Computed values

Ga2NP [P3m1] | DFT (PBEsol) | 298.15 K entropy 91.52 J/(mol K)
Pb3La [Pm-3m, no. 221], at 8 GPa | PET-OMAD-S (machine-learned potential) | minimum optical phonon frequency ω_min at the Γ point (imaginary modes negative) 70.59 cm^-1 | coefficient of linear expansion at 300 K averaged over the three principal axes 13.23 ppm/°C | mode-averaged Grüneisen parameter at T = 300 K 2.116 | constant-pressure heat capacity at 300 K 100.88 J/(mol K) | 298.15 K entropy 202.32 J/(mol K); vs measured: Pb3La (Pm-3m) at ambient pressure: linear thermal expansion coefficient = 17.7 10⁻⁶/K (298 K, thermal expansion measured between 77 and 900 K)
Ni6Ge2Si [P-62m] | a learned potential, harmonic, on a structure that the potential relaxed and DFT didn't | upper-to-lower edge frequency ratio of the lowest phonon band gap (machine-learning potential, 1 if no gap) 1.03 | zero-point energy from a machine-learned potential 39.1 meV atom⁻¹ | S_vib (298 K, MLIP) 257.4 J/(mol K)
MoO3 [Cc, no. 9] | r²SCAN, harmonic, at constant volume | harmonic heat capacity at 298 K by r2SCAN 72.0 J/(mol K); vs measured: MoO3 (rhombic, Pnma): heat capacity = 73.64 J/(mol K) (single crystal, 298.73 K)
InAu2Sc [Fm-3m, no. 225] | PET-OMAD-S (machine-learned potential) | minimum optical phonon frequency ω_min at the Γ point (imaginary modes negative) 72.64 cm^-1 | coefficient of linear expansion at 300 K averaged over the three principal axes 16.52 ppm/°C | mode-averaged Grüneisen parameter at T = 300 K 2.528 | constant-pressure heat capacity at 300 K 100.68 J/(mol K) | 298.15 K entropy 186.80 J/(mol K)
ZnAuNb [P63/mmc, no. 194] | PET-MAD, harmonic, on a structure that the potential relaxed and DFT didn't | upper-to-lower edge frequency ratio of the lowest phonon band gap (machine-learning potential, 1 if no gap) 1.07 | zero-point energy from a machine-learned potential 24.7 meV atom⁻¹ | S_vib (298 K, MLIP) 116.1 J/(mol K)
KBrF4 [I4/mcm] | DFT (PBEsol) | minimum optical phonon frequency ω_min at the Γ point (imaginary modes negative) 68.93 cm^-1 | coefficient of linear expansion at 300 K averaged over the three principal axes 42.07 ppm/°C | mode-averaged Grüneisen parameter at T = 300 K 1.329 | constant-pressure heat capacity at 300 K 139.80 J/(mol K) | 298.15 K entropy 193.50 J/(mol K)
Ba [Im-3m] | DFT (PBE) | coefficient of linear expansion at 300 K averaged over the three principal axes 22.29 ppm/°C | mode-averaged Grüneisen parameter at T = 300 K 0.869 | constant-pressure heat capacity at 300 K 26.22 J/(mol K) | 298.15 K entropy 63.42 J/(mol K); vs measured: linear thermal expansion coefficient = 19.5 10⁻⁶/K (298 K), Grüneisen parameter = 0.9 (298 K, approximate), heat capacity = 28 J/(mol K) (bcc, 298 K), standard entropy = 62.8 J/(mol K) (bcc, 298 K)
CdS [P63mc, no. 186] | PET-OMAD-S (machine-learned potential) | 298.15 K entropy 73.26 J/(mol K); vs measured: CdS (hexagonal, P63mc): standard entropy = 68.22 J/(mol K) (298.16 K, adiabatic calorimetry)
Cu2P2SeS [P21, no. 4] | a learned potential, harmonic, at constant volume, on a structure that the potential relaxed and DFT didn't | constant-volume heat capacity C_V at 298 K (MLIP, harmonic approximation) 132.0 J/(mol K)
AlB2-type TaB2, at 6 GPa | DFT (PBEsol) | 298.15 K entropy 45.96 J/(mol K); vs measured: TaB2 (P6/mmm) at ambient pressure: standard entropy = 44.4 J/(mol K) (298 K)
matlockite-type SrFCl [P4/nmm] | PET-OMAD-S (machine-learned potential) | 298.15 K entropy 96.57 J/(mol K)
Ta2AlLi7O10 [P-1, no. 2] | r²SCAN, harmonic | edge wavenumber ratio ν_high/ν_low for the first gap in the r2SCAN lattice vibration spectrum (1 in the absence of a gap) 1 | E_ZPE (r2SCAN) 74.1 meV atom⁻¹ | vibrational entropy S_vib at 298 K (r2SCAN) 310 J/(mol K)
InAuO2 [P63/mmc, no. 194] | PBEsol, harmonic | PBEsol vibrational entropy S_vib at 298 K 109.2 J/(mol K) | minimum phonon wavenumber over wave vectors that double the unit cell (DFT-PBEsol, negative when imaginary) 18 cm^-1 | highest zone-centre vibrational frequency in PBEsol neglecting LO–TO splitting 654 cm^-1 | average phonon wavenumber in GGA-PBEsol 285 cm^-1 | ZPE (PBEsol) 53.0 meV atom⁻¹ | PBEsol ω_upper/ω_lower of the first phonon gap (1 if gapless) 1.23
BiNaCs2 [P63/mmc, no. 194], temperature: 300 | PET-OMAD, anharmonic (SCPH), at 300 K (on a structure that the potential relaxed and DFT didn't) | SCPH atomic volume at 300 K using a machine learning interatomic potential 47.59 Å³ per atom | MLP-based SCPH phonon entropy S_ph at 300 K 229.2 J/(mol K)
RuGe [Pm-3m], element: Ge | PBEsol, harmonic | PBEsol first phonon gap edge ratio (upper/lower, 1 if gapless) 1 | ZPE (PBEsol) 33.3 meV atom⁻¹ | PBEsol vibrational entropy S_vib at 298 K 60.8 J/(mol K) | Ge-projected mean phonon frequency from PBEsol 184 cm^-1 | mean force constant of Ge (PBEsol) 152 N/m | PBEsol rms displacement of Ge along one axis at 0 K 0.0369 angstrom
NaScS2 [R-3m] | PET-OMAD-S (machine-learned potential) | minimum optical phonon frequency ω_min at the Γ point (imaginary modes negative) 141.0 cm^-1 | coefficient of linear expansion at 300 K averaged over the three principal axes 16.52 ppm/°C | CTE perpendicular to c at 300 K 16.55 ppm/°C | c-axis coefficient of thermal expansion (CTE) at 300 K 16.47 ppm/°C | mode-averaged Grüneisen parameter at T = 300 K 1.343 | constant-pressure heat capacity at 300 K 93.32 J/(mol K)
SnPdS [P213, no. 198] | PBEsol, harmonic, at constant volume | constant-volume heat capacity at 298 K (PBEsol, harmonic approximation) 69.6 J/(mol K)
1T-TiSeS | r²SCAN+rVV10, harmonic, at constant volume | harmonic heat capacity at 298 K by r2SCAN 69.0 J/(mol K)
Cr [Im-3m, no. 229], at 6 GPa | PET-OMAD-S (machine-learned potential) | coefficient of linear expansion at 300 K averaged over the three principal axes 8.232 ppm/°C | mode-averaged Grüneisen parameter at T = 300 K 2.019 | constant-pressure heat capacity at 300 K 22.23 J/(mol K) | 298.15 K entropy 21.97 J/(mol K); vs measured: Cr (Im-3m) at ambient pressure: linear thermal expansion coefficient = 6.2 10⁻⁶/K (273 to 373 K), Grüneisen parameter = 1.3 (from cV/beta extrapolated to 0 K); Cr (bcc, Im-3m) at ambient pressure: heat capacity = 23.35 J/(mol K), standard entropy = 23.6 J/(mol K) (298 K)
UCo2B2 [I4/mmm] | PBEsol, harmonic | PBEsol first phonon gap edge ratio (upper/lower, 1 if gapless) 1.17 | ZPE (PBEsol) 56.5 meV atom⁻¹ | PBEsol vibrational entropy S_vib at 298 K 109.5 J/(mol K)
Er2AlGe2 [P4/mbm] | PBEsol, quasi-harmonic to first order, at constant pressure, with the electrons' part, if any | constant-pressure heat capacity at 300 K calculated with PBEsol 123.0 J/(mol K)
IrFe2Si [F-43m, no. 216] | a learned potential, harmonic, at constant volume, on a structure that the potential relaxed and DFT didn't | constant-volume heat capacity C_V at 298 K (MLIP, harmonic approximation) 90.4 J/(mol K)
Ta2IrAlO8 [Imm2, no. 44] | a learned potential, quasi-harmonic to first order, at constant pressure, on a structure that the potential relaxed and DFT didn't | constant-pressure heat capacity at 300 K from a machine-learning potential 215 J/(mol K)